Sr2YAlS5 in Cmc21, mobile electrons by r2SCAN + spin-orbit coupling -> maximum power factor per unit relaxation time (PF/τ) at room temperature 3.9 ×10¹⁰ W/(m K² s), maximum power factor per unit relaxation time (PF/τ) at 600 K 11 ×10¹⁰ W/(m K² s), maximum power factor per unit relaxation time (PF/τ) at 900 K 18 ×10¹⁰ W/(m K² s)
Bi2MgS4 in C2/m by HSE06 + spin-orbit coupling -> ratio of electrical conductivity to relaxation time at 900 K without doping 0.00014 ×10¹⁸ per Ω m s
chalcopyrite CuGaSe2 in I-42d by DFT-LDA (remark: without LO-TO splitting) -> top zone-centre optical mode 252 1/cm; vs observed: highest zone-centre phonon 257 cm⁻¹ (polarised infrared reflectivity)
ZnHfN2 in I-42d, mobile electrons by r2SCAN + spin-orbit coupling -> highest power factor normalised by the relaxation time at 600 K with a Seebeck coefficient of magnitude no less than 100 microvolts per K 9.9 ×10¹⁰ W/(m K² s), highest power factor normalised by the relaxation time at 900 K with a Seebeck coefficient of magnitude no less than 100 microvolts per K 23 ×10¹⁰ W/(m K² s)
CaZnHf2N4 in Cmcm by r2SCAN meta-GGA -> bulk modulus B0 171 GPa
Ca2ZnSn2 in C2/m by r2SCAN meta-GGA -> Fermi-level density of states 0.21 per eV per atom
YCuF5 in C2/c by r2SCAN meta-GGA -> band gap pressure coefficient -14.4 meV/GPa, calculated hydrostatic deformation potential of the gap (dE_g/dlnV) 1.16 eV, calculated change in the smallest direct energy gap per unit volumetric strain 1.11 eV, normalized volume derivative of the magnetic moment, (V/M)(dM/dV) 0.05, inverse volume compressibility 80.8 GPa
Sr5NbN5 in Pbcm, T = 300 K by r2SCAN meta-GGA -> lattice thermal conductivity along the a axis 2.3 W m-1 K-1, lattice thermal conductivity along [010] 2.5 W m-1 K-1, lattice thermal conductivity along the c axis 3.0 W m-1 K-1
Pt7Zn12(110) in Pbam, outermost layer Zn, subsurface Pt, half a layer of Zn, Pt, Zn, Pt, Zn, half a layer of Zn, PtZn2 and Zn by r2SCAN meta-GGA -> work function φ 4.49 eV
Ga2TeS in P-3m1 by rVV10 -> lowest zone-centre optic mode frequency (negative when imaginary) 20.20 1/cm
ordered Hg0.25Cd0.75Te in P-4m2 by r2SCAN + spin-orbit coupling (remark: The undoped crystal's own electrons and holes change the coefficient by 10 μV/K or more up to 10¹⁸ per cm³ at 600 K and up to 10¹⁹ at 900 K, and the second set's often at heavier doping and lower temperature too. Those values, of which some even have their sign reversed, hang on the gap, and on giving electrons and holes the same relaxation time. r2SCAN usually makes a gap too narrow. HSE06 gives these bands a gap of 0.84 eV) -> ni at room temperature 1.8e+14 cm^-3, ni at 600 K 6.5e+16 cm^-3, ni at 900 K 6.5e+17 cm^-3
Pd3In in Pm-3m, +1.6% uniaxial strain parallel to [110] by SevenNet-0 (machine-learned potential) -> lowest zone-centre optic mode frequency (negative when imaginary) 95.42 1/cm